Calculated properties

Formula  Symmetry  System  experiment  Method  Remark  Result
YLiSe2  No. 166  -  -  r2SCAN+rVV10  without LO-TO splitting  highest phonon wavenumber at q = 0 (without LO–TO splitting) 274 cm^-1
inverse perovskite InSc3C  -  -  a = 4.54 Å (powder)  PBEsol  -  D_calc 4.750 g/cm3; nearest-neighbor distance averaged over all atoms 2.440 Å; a 4.506 Å; mean distance between the carbon site and the 6 closest atoms 2.253 Å
Al(SeO3)Br·6H2O  No. 161  -  -  r2SCAN+rVV10  -  volume 9.6 Å³/atom
AlSb  F-43m  +1.6% uniaxial strain along [110], other dimensions held  unstrained AlSb (zincblende, F-43m): smallest direct gap = 2.3 eV (0 K, at zone centre)  GW (G0W0 from PBEsol)  -  calculated direct band gap 1.833 eV
Ba2HfZrO6  Fm-3m  -  -  derived from G0W0 with the Bethe-Salpeter equation (from r2SCAN)  -  calculated optical bandgap mismatch relative to a target of 5.2 eV 0.25 eV
Al16Ir7Li6  No. 225  -  -  r2SCAN, from the optical spectrum  -  free-carrier plasma frequency ωp 3.25 eV
CuLuPbSe3  No. 63  -  -  r2SCAN, averaged at 300 K  -  ⟨mh*⟩ 0.891 m_e
CrBeO4  No. 9  -  -  r2SCAN+U  -  ΔHf -2.04 eV per atom
zinc-blende GaAs  -  at a pressure of 0.5 GPa  GaAs (F-43m) at ambient pressure: band gap = 1.42 eV (298 K, direct)  GW (G0W0 from PBE)  -  calculated direct band gap 1.048 eV
ZrCu2Cl6  No. 147  -  -  r2SCAN+rVV10  -  total magnetic moment per atom 0.00 μB per atom
SnHfS3Se  No. 8  2D sheet, 2-layer-thick film  -  rev-vdW-DF2  -  energy of cleavage 0.37 J/m2
AlCuTi  No. 216  -  -  SevenNet-0 (machine-learned potential)  -  volume 16.3 Å³/atom